Task: estimate the AM05 result for Cu$_2$Si in R-3m.
Answer: volume per atom 12.7 Å³ per atom

Task: estimate the HSE06 hybrid DFT result for hexagonal Al$_4$SiC$_4$.
Answer: volume per atom 11.2 Å³ per atom
As measured, it has a volume of 11.20 Å³/atom (298 K, diffraction).

Task: estimate the HSE06 hybrid DFT result for SrMn$_3$HfN$_5$ in Cmcm.
Answer: volume per atom 12.5 Å³ per atom

Task: estimate the r2SCAN meta-GGA result for CrAg$_7$ in Fm-3m.
Answer: volume per atom 17.2 Å³ per atom

Q: What does r2SCAN meta-GGA give for ordered CuTe$_{0.5}$S$_{0.5}$ in Pca2$_1$?
A: The volume per atom is 18.6 Å³ per atom.

Task: estimate the r2SCAN meta-GGA result for Tm2Pt in Pnma.
Answer: volume per atom 23.6 Å³ per atom

Task: estimate the HISS result for Ba$_2$AgCuAl$_6$ in R-3m.
Answer: volume per atom 23.7 Å³ per atom

Task: estimate the r2SCAN meta-GGA result for TiNiPt$_3$ in C2/m.
Answer: volume per atom 14.3 Å³ per atom

Q: What does DFT (PBEsol) give for BiInS$_3$ in P2$_1$/m?
A: The volume per atom is 24.9 Å³ per atom.

Task: estimate the EAM (force field) result for L12 ZrPt$_3$.
Answer: volume per atom 17.5 Å³ per atom
In the lab, it shows a volume of 15.88 Å³/atom (diffraction).

Q: What does HSE03 give for Fe$_2$CoB$_2$ in P2/m (remark: doubtful: the cell isn't fully relaxed)?
A: The volume per atom is 9.1 Å³ per atom.

Q: What does r2SCAN meta-GGA give for TlCaHfF$_7$ in Cmcm?
A: The volume per atom is 16.2 Å³ per atom.

Task: estimate the r2SCAN+rVV10 result for K3Al2As3 in P21/m.
Answer: volume per atom 27.2 Å³ per atom
Experiment gives it a volume of 27.73 Å³/atom (293 K, diffraction).

Q: What does HSE06 hybrid DFT give for ordered PbGeSe$_{0.5}$S$_{0.5}$Te in Pm (remark: doubtful: the cells may differ in a second way, such as a distortion that only some of them made, so their differences needn't come from the stated change)?
A: The volume per atom is 28.8 Å³ per atom.

Q: What does r2SCAN meta-GGA give for Pd5PtAu2 in Pbam?
A: The volume per atom is 15.6 Å³ per atom.

Task: estimate the r2SCAN meta-GGA result for Na3Cd2ZrO6 in C2/m.
Answer: volume per atom 12.8 Å³ per atom